Simulation summary

## Zr4Ir3Pt (space group Pm)
r²SCAN results
ρλ product along the least favorable axis: 19.6 ×10⁻¹⁶ Ω m²

## BaMgAlSn2 (space group I-4m2)
HISS results
computed energy gap: 0.0 eV

## ScZrFe2 (space group P4/mmm)
r2SCAN with spin–orbit coupling results
MAE/V: 0.17 MJ/m³
magnetic hardness parameter √(K/(μ₀M_s²)): 1.04
theoretical limit of the magnetic energy product (BH)_max: 40 kJ/m³
total spin magnetisation (μ₀M_spin): 0.45 T

## MnCu3Au4 (space group Pmma)
r²SCAN results
magnitude of m_s(Mn) with SOC: 4.16 Bohr magnetons
total spin magnetic moment with spin-orbit coupling: 4.45 μB per formula unit

## Pu2O3 (space group P-3m1)
vdW-DF2 results
maximum spin magnetic moment on a single atom: 4.942 Bohr magnetons
observed: ordered moment = 0.85 μB (β, hexagonal La2O3 type, for Pu)

## monoclinic KCrF3
r2SCAN+U results
antiferromagnetic transition temperature: 76 K
mean-field ordering temperature: 134 K
Curie–Weiss temperature: 115 K
observed: Néel temperature = 79.5 K (where incommensurate order sets in, from the heat capacity, on a polycrystal); KCrF3 (I4/mcm): Curie-Weiss temperature = 2.7 K (magnetic susceptibility)

## KPbSnBr6 (space group P-31c)
r2SCAN+rVV10 results
formation energy per atom: -1.1 eV/atom

## NaScAs2O7 (space group C2)
r²SCAN results
phonon frequency ω of the mode with the highest Raman intensity: 918 cm-1
integrated intensity of the strongest Raman line as a percentage of the total: 21
Raman scattering efficiency of the most intense mode: 86 ×10⁻⁹ per cm per sr
differential Raman cross section per unit volume summed over all lines: 410 ×10⁻⁹ per cm per sr
average high-frequency dielectric constant ε_∞: 3.13

## FeCoB2 (space group Imm2), on the lattice of FeRuB2
HSE06 results
density of states N(E) averaged over approximately E_F ± 0.2 eV: 0.163 states/eV per atom
spin polarization ratio near the Fermi energy: 93.64 %
maximum spin magnetic moment on a single atom: 2.193 Bohr magnetons

## LaMnSi2 (100) surface (space group Cmcm), outermost layer LaMnSi2, subsurface LaMnSi2
r²SCAN results
shift of the outer La atoms toward the vacuum, relative to the slab midplane: -0.07 Å
shift of the outer Mn atoms toward the vacuum, relative to the slab midplane: -0.23 Å

## ScAgCuIn (space group F-43m), -1% biaxial strain in the (001) plane
r²SCAN results
ρ: 7.812 g/cm^3
mean distance to the closest neighbouring atom: 2.839 Å
shortest Sc nearest-neighbour distance: 2.839 Å
distance from Sc to its farthest first-shell neighbor: 2.839 Å
strain perpendicular to the (001) plane: 1.499 %

## Y3NTe3 (space group P2_1/c)
r2SCAN+rVV10 results
single-crystal elastic constant C46: -7.2 GPa